1. orthorhombic TiGeO4 (Cmmm): HSE calculated band gap 2.90 eV
2. monoclinic C7H6Cu2I2N2 (P21/c): r2SCAN+rVV10 calculated band gap 2.59 eV
3. monoclinic Sc6Se5 (C2/m): HSE calculated band gap 0.00 eV
4. tetragonal Ag2CdGeTe4 (I-42m): HSE calculated band gap 0.53 eV
5. orthorhombic CdP2, -2.4% biaxial strain in the (001) plane: HSE calculated band gap 2.07 eV [lab value: unstrained CdP2 (P43212): band gap = 2.02 eV (single crystal, 293 K)]
6. Ce2MgPd3Si4 (P-4m2): HSE calculated band gap 0.00 eV
7. orthorhombic Ca2PdO4 (Pbam): r²SCAN calculated band gap 1.07 eV
8. Yb2CdPb (Fm-3m): r²SCAN calculated band gap 0.00 eV
9. RbAuNpSe3 (Cmcm): HSE calculated band gap 1.42 eV
10. GaSb (Cmc21): HSE calculated band gap 0.69 eV [lab value: GaSb (sphalerite, F-43m): band gap = 0.72 eV (at Γ)]
11. monoclinic Ni2VTe3 (P21/m): HSE calculated band gap 0.00 eV
12. triclinic Zn20Ge2Si18AsN39 (P1): an optimally tuned hybrid with spin-orbit coupling calculated band gap 4.00 eV